DFT results

Co5Pt4Ni (space group P3m1) by PBEsol+DMFT → electronic heat capacity coefficient γ 226.5 mJ/(mol K²)
In<sub>2</sub>ZnSiN<sub>4</sub> (space group Pc) by PET-MAD, harmonic, at constant volume, on a structure that the potential relaxed and DFT didn't → harmonic heat capacity at 298 K by a learned potential 141.6 J/(mol K)
Ta<sub>2</sub>Te<sub>2</sub>Se (space group C2/m) by r2SCAN+rVV10 → energy above hull 45 meV/atom, cohesive energy 5.41 eV/atom, states at Fermi level 0.41 per eV per atom, unenhanced Sommerfeld coefficient 4.85 mJ/(mol K²), density 9.17 g/cm³, formation energy with spin-orbit coupling -0.536 eV/atom
SnVZr (space group I4/mmm) by PBEsol+DMFT → electronic heat capacity coefficient γ 6.522 mJ/(mol K²)
AlInB<sub>2</sub>N<sub>4</sub> (space group Pm) by r2SCAN → lowest optical phonon at the zone centre (negative if imaginary) 116.2 cm⁻¹, mean linear thermal expansion coefficient at 300 K 5.370 10⁻⁶/K, mean Grüneisen parameter at 300 K 1.456, heat capacity at constant pressure at 300 K 115.68 J/(mol K), entropy at 298.15 K 83.84 J/(mol K)
Zr6FeNi (space group I4/mmm) by PBEsol+DMFT → electronic heat capacity coefficient γ 29.504 mJ/(mol K²)
BaIr2GaAs (space group I4mm) by r2SCAN → energy above hull 14 meV/atom, cohesive energy 5.12 eV/atom, states at Fermi level 0.21 per eV per atom, unenhanced Sommerfeld coefficient 2.45 mJ/(mol K²), density 10.4 g/cm³, formation energy with spin-orbit coupling -0.695 eV/atom
Zn<sub>2</sub>RuY (space group Pnma) by r2SCAN → energy above hull 30 meV/atom, cohesive energy 3.68 eV/atom, states at Fermi level 0.52 per eV per atom, unenhanced Sommerfeld coefficient 4.92 mJ/(mol K²), density 7.38 g/cm³
NbV2Rh (space group Ama2) by r2SCAN → energy above hull 48 meV/atom, cohesive energy 5.60 eV/atom, states at Fermi level 0.57 per eV per atom, unenhanced Sommerfeld coefficient 5.36 mJ/(mol K²), density 8.43 g/cm³
B<sub>13</sub>As<sub>3</sub> (space group P1) by r2SCAN+rVV10, harmonic → ratio of the lowest phonon gap's upper edge to its lower (1 if there is no gap) by r2SCAN 1.03, zero-point energy by r2SCAN 114.3 meV per atom, vibrational entropy at 298 K by r2SCAN 146 J/(mol K)
CoAu2CuSn2 (space group Immm), -1.5% uniaxial strain along [100] by PBEsol+DMFT (remark: not the ground state) → electronic heat capacity coefficient γ 15.984 mJ/(mol K²)
Ni<sub>5</sub>As<sub>4</sub> (space group C2/m) by r2SCAN → energy above hull 98 meV/atom, cohesive energy 4.07 eV/atom, states at Fermi level 0.57 per eV per atom, unenhanced Sommerfeld coefficient 11.97 mJ/(mol K²), density 7.59 g/cm³
MgTiIrGa (space group F-43m) by r2SCAN → isochoric heat capacity (50 K) 28.8 J/(mol K), isochoric heat capacity (100 K) 56.8 J/(mol K), isochoric heat capacity (200 K) 83.2 J/(mol K), isochoric heat capacity (298 K) 91.6 J/(mol K), isochoric heat capacity (600 K) 97.6 J/(mol K), isochoric heat capacity (1000 K) 98.8 J/(mol K)
GaZnCuRh (space group Pmmm) by r2SCAN → energy above hull 62 meV/atom, cohesive energy 3.78 eV/atom, states at Fermi level 0.51 per eV per atom, unenhanced Sommerfeld coefficient 4.76 mJ/(mol K²), density 9.53 g/cm³
Ga<sub>4</sub>Pd<sub>8</sub>Y (space group I4/mmm) by r2SCAN → energy above hull 58 meV/atom, cohesive energy 4.41 eV/atom, states at Fermi level 0.42 per eV per atom, unenhanced Sommerfeld coefficient 13.0 mJ/(mol K²), density 9.89 g/cm³
A15 V3Ge (space group Pm-3n), -1.2% uniaxial strain along [110] by PBEsol+DMFT → electronic heat capacity coefficient γ 22.436 mJ/(mol K²); vs experimental value: V3Ge (Pm-3n): Sommerfeld coefficient 32.32 mJ/(mol K²) (by relaxation calorimetry, on a polycrystal)